DFT (PBE) predicts that LiGaSn (space group P63mc) has a volume of 21.8 Å³/atom. In experiments on Sn (I41/amd), the volume is 27.05 Å³/atom (diffraction). PET-OMAD-S (machine-learned potential) gives white tin (tin) a volume of 26.8 Å³/atom. MACE-MPA-0 (machine-learned potential) predicts that Ta2VN3 (space group P-6) has a volume of 10.5 Å³/atom. In the lab, ZrNi (Cmcm) shows a volume of 16.65 Å³/atom (diffraction). DFT (PBEsol) predicts that B33 ZrNi (space group Cmcm) has a volume of 16.2 Å³/atom. DFT (r2SCAN) predicts that Be71Cd (space group P-62m) has a volume of 8.1 Å³/atom. PET-OMAD-S (machine-learned potential) predicts that Cu3Pt (space group Fm-3m) has a volume of 12.4 Å³/atom. Experimentally, TaAl3 (I4/mmm) has a volume of 15.75 Å³/atom (293 K, diffraction). DFT (PBE) gives D022 tantalum trialuminide (space group I4/mmm) a volume of 15.9 Å³/atom. PET-OMAD-S (machine-learned potential) predicts that Mg4SnGe (space group P4/mmm) has a volume of 23.5 Å³/atom. Experimentally, MgSiO3 (R-3) has a volume of 8.75 Å³/atom (diffraction). DFT (r2SCAN) gives magnesium metasilicate ilmenite a volume of 8.8 Å³/atom. As measured, unstrained TiN (Fm-3m) has a volume of 9.51 Å³/atom (diffraction). MEAM (force field) predicts that rock-salt TiN (space group Fm-3m) (+2.4% uniaxial strain along [111]) has a volume of 9.7 Å³/atom. r²SCAN+rVV10 gives RbSr2Br5 (space group I4/mcm) a volume of 32.1 Å³/atom. As measured, AlN (P63mc) has a volume of 10.43 Å³/atom (diffraction). optB88-vdW predicts that AlN (aluminum nitride) has a volume of 10.7 Å³/atom.